Simulation summary

- VOI (space group Pmmn): r²SCAN+U+rVV10 magnitude of the spin contribution to the vanadium magnetic moment in the presence of SOC 1.54 μ_B
- MoCaO4 (space group C2/m), 1s core orbital of oxygen, reference: IrO2, in space group 136: r2SCAN core-electron binding energy (CEBE) measured from the VB top 528.09 eV, XPS chemical shift -1.91 eV, initial-state shift -3.66 eV, final-state contribution to the CLS 1.74 eV
- RuLa2Ra4SbO12 (space group R-3m): r2SCAN average Bader volume of Ra 26.6 Å^3, average Bader volume of La 17.3 Å^3, average Bader volume of Ru 9.8 Å^3, average Bader volume of Sb 8.9 Å^3, average Bader volume of O 14.1 Å^3
- CsSc16Hf12B6S24 (space group P2/m): r²SCAN+rVV10, for its lowest face specific surface energy 0.30 J m-2
- 4H-SiC (space group P6_3mc), complex of a F dopant on a C site and a Mg dopant on a Si site: r2SCAN (remark: at or just beyond a band edge in HSE06) (2+/+) defect level above the top of the valence band -0.27 eV
- Al8Cr4La (space group I4/mmm): r2SCAN phonon free energy at 50 K 42 meV per atom, phonon free energy at 100 K 40 meV per atom, phonon free energy at 200 K 28 meV per atom, phonon free energy at 298 K 7 meV per atom, phonon free energy at 600 K -102 meV per atom, phonon free energy at 1000 K -304 meV per atom
- Al3VZr2 (space group R-3m), +2.4% uniaxial strain along [0001]: PET-OMat-S (machine-learned potential) lowest zone-centre optic mode frequency (negative when imaginary) 113.5 cm^-1
- Ag2ZnGeTe4 (space group I-4), +1.2% shear strain between [100] and [001]: PBEsol lowest zone-centre optic mode frequency (negative when imaginary) 28.52 cm^-1
- MgBrAt (space group C2/m), 2D form, 2 layers: rVV10 cleaving energy 0.27 J m-2
- CuRu3Sc2 (space group R-3m): r2SCAN magnetization 0.11 T, spin polarization at the Fermi level 37 %
- cubic BaZrO3 (space group Pm-3m), Gd substituting for Ba, 12.5% Gd: HSE06 calculated widest DOS gap near the Fermi level EF 4.807 eV, calculated energy separation between the highest filled and lowest empty states 0.000 eV; vs measured: undoped BaZrO3 (perovskite, Pm-3m): band gap 5.0 eV (powder, optical spectroscopy)
- BaAu5Zn (space group I-4m2): LDA (VWN) density of states within about 0.2 eV of the Fermi energy 0.384 states/eV per atom